Cu8Mg4Ge4PTe15 (Cm); HSEsol; average volume per atom: 27.0 Å3/atom
monoclinic ordered Cd$_{0.6}$Mg$_{0.4}$Se$_{0.6}$Te$_{0.2}$S$_{0.2}$ (#8); PET-OMat-S (machine-learned potential); ΔE$_f$: -0.84 eV/atom
monoclinic MgMoO (#11), no spin; r²SCAN; crystallographic density D$_x$: 6.49 g/cm³; cohesive energy (E$_{coh}$): 5.19 eV/atom; density of states at the Fermi level: 0.218 per eV per atom
NiCuSn2 (P-3m1); HSE06 (remark: doubtful: it includes the strain energy of another functional's geometry); ΔE$_f$: -0.16 eV/atom
cubic YbPdH$_3$ (#221); r²SCAN; vibrational free energy F$_{vib}$ at T = 50 K: 97 meV atom⁻¹; vibrational free energy F$_{vib}$ at T = 100 K: 94 meV atom⁻¹; vibrational free energy F$_{vib}$ at T = 200 K: 82 meV atom⁻¹; vibrational free energy F$_{vib}$ at T = 298 K: 64 meV atom⁻¹; vibrational free energy F$_{vib}$ at T = 600 K: -21 meV atom⁻¹; vibrational free energy F$_{vib}$ at T = 1000 K: -184 meV atom⁻¹
monoclinic Cu$_2$ZnSiTeS$_3$ (#8), point defect P$_\text{Si}$; r2SCAN with HSE06 band edges; zero-phonon line for electron capture in charge state +1: 0.96 eV; relaxation energy for electron capture in charge state +1: 0.46 eV; mean phonon energy E$_{ph}$ for capture of an electron by the +1 charge state: 30 meV; lower limit of the Huang-Rhys parameter for electron capture at q = +1: 15.4; classical nonradiative multiphonon (NMP) barrier for electron capture in charge state +1: 0.14 eV; emission peak energy for radiative electron capture in charge state +1: 0.51 eV
tetragonal Mn$_2$IrPd (#123), double counting: fixed, kelvin: 600; r2SCAN+DMFT at 600 K with a fixed double counting; smaller of the magnetic-ion shares of the valence and conduction band edge states in DMFT, taken as 0 when no gap exists or a wide band sets it: 0.00 %
mullite-type Bi$_2$Fe$_4$O$_9$, O 1s XPS peak, reference: IrO2, in space group 136; r²SCAN; BE relative to the VBM: 528.62 eV; XPS chemical shift: -1.38 eV; initial-state shift: -2.22 eV; final-state relaxation component of ΔBE: 0.84 eV
rhombohedral CsAg$_2$F$_6$ (#148); r²SCAN; net magnetic moment μ: 0.00 μB/atom
tetragonal LaCuOSe (#129); r²SCAN; La c-axis RMS displacement at 298 K: 0.084 Å; La RMS displacement ⊥ c at 298 K: 0.074 Å; Cu c-axis RMS displacement at 298 K: 0.134 Å; Cu RMS displacement ⊥ c at 298 K: 0.166 Å; O c-axis RMS displacement at 298 K: 0.098 Å; O RMS displacement ⊥ c at 298 K: 0.079 Å
orthorhombic CsCuPuSe$_3$ (#63); r2SCAN+rVV10; VB1–VB2 splitting in the spin channel of the VBM: 0.15 eV
tetragonal AgAuCu$_2$In$_8$ (#139); r²SCAN; crystallographic density D$_x$: 8.389 g/cm³; mean NN distance: 2.752 Å
C2H3ClCu2N4S (C2/c); r2SCAN+rVV10 shifted to the HSE06 gap; direct absorption onset at α = 1 μm⁻¹: 3.89 eV; computed optical absorption onset relative to E$_g$: 0.07 eV; direct absorption onset at α = 10 μm⁻¹: 3.94 eV; absorption coefficient at 589 nm from direct transitions: 0.00 per μm; ideal solar cell efficiency η (thickness L = 0.5 μm, direct absorption): 0.1 %
Mn8Ge (I4/mmm); r²SCAN (remark: the magnetic order is undecided); net magnetic moment μ: 0.00 μB/atom
La3AgAl2 (P4/mmm); r²SCAN; average interband ε₂ between 800 and 2500 nm: 34
SrMg3Ga (Cmcm); r²SCAN; average volume per atom: 26.7 Å3/atom
Mg2SeTe (P4/mmm); HSE06; CBM effective mass: 0.24 m_0
monoclinic Ti$_4$TaIr (#12); r²SCAN; resistivity–mean free path product along the worst axis: 14.3 ×10⁻¹⁶ Ω m²
rhombohedral Pd$_3$Te$_8$ (#148), at 4 GPa; r²SCAN; ΔV/V$_0$: -5.129 %
Sr3Ni7B2 (R-3m); r²SCAN; n(Ni 3d) per atom summed over filled states: 8.9; centre of gravity of the occupied Ni 3d states with respect to the Fermi energy: -1.92 eV; n(B 2p) per atom summed over filled states: 2.8; centre of gravity of the occupied B 2p states with respect to the Fermi energy: -4.11 eV
orthorhombic SrAgGa$_2$Ge (#44); r²SCAN; stiffness coefficient c$_{11}$: 103 GPa; stiffness coefficient c$_{12}$: 38.8 GPa; stiffness coefficient c$_{13}$: 39.1 GPa; stiffness coefficient c$_{22}$: 104 GPa; stiffness coefficient c$_{23}$: 36.1 GPa; stiffness coefficient c$_{33}$: 117 GPa
V9O17 (P-1); HSE06; size of the largest magnetic moment inside any vanadium atomic sphere: 1.42 μB
tetragonal BiFeO$_4$ (#88); r2SCAN+U; absolute local spin moment on Fe including SOC: 3.82 μB
monoclinic Rb$_2$LiLaBr$_6$ (#14); r2SCAN+rVV10; energy above hull (E$_{hull}$): 43 meV atom⁻¹; cohesive energy (E$_{coh}$): 3.70 eV/atom; crystallographic density D$_x$: 3.94 g/cm³; vs measured: Rb2LiLaBr6 (phase not stated): density 3.9 g/cm³ (Ce-doped)
monoclinic GaNbO$_4$ (#12), point defect Si$_\text{Ga}$; r2SCAN with HSE06 band edges (remark: further charges may be stable); N$_{unpaired}$ (q = +1): 0.00; N$_{unpaired}$ (q = 0): 1
In3SnO6 (R-3); r²SCAN; ΔE$_f$: -1.70 eV/atom
Si$_{0.3125}$Ge$_{0.59375}$Sn$_{0.09375}$/Ge heterostructure on a (001) Ge substrate; HSE06 + SOC; conduction band offset E$_c$(Ge) − E$_c$(Si$_{0.3125}$Ge$_{0.59375}$Sn$_{0.09375}$): -0.012 eV; valence band offset E$_v$(Si$_{0.3125}$Ge$_{0.59375}$Sn$_{0.09375}$) − E$_v$(Ge): -0.109 eV; computed energy gap of Si$_{0.3125}$Ge$_{0.59375}$Sn$_{0.09375}$: 0.838 eV; computed energy gap of Ge: 0.716 eV
hexagonal Y$_3$Mg$_3$Pt$_2$Ga (#189); r²SCAN; real part of the relative permittivity at 633 nm: -5.5; imaginary permittivity ε″ at 633 nm: 19
tetragonal CaScS$_2$F (#129), at 600 K; r²SCAN; median heat-carrier speed in the least thermally conductive direction: 2.6 km s⁻¹; κ-weighted median phonon lifetime for transport along the least conductive direction: 5.6 ps
rhombohedral Bi$_4$CuSnIr$_7$Se$_{11}$ (#146); r2SCAN+rVV10; ΔE$_f$: -0.35 eV/atom
tetragonal AmO$_2$ (#141); SCAN+rVV10 (remark: doubtful: it includes the strain energy of another functional's geometry); ΔE$_f$: -3.05 eV/atom; vs measured: AmO2 (Fm-3m): formation enthalpy -3.221 eV/atom (298 K, solution calorimetry)
Fr4AgBr3 (Cmmm); r2SCAN+SOC; CBM effective mass: 0.52 m_0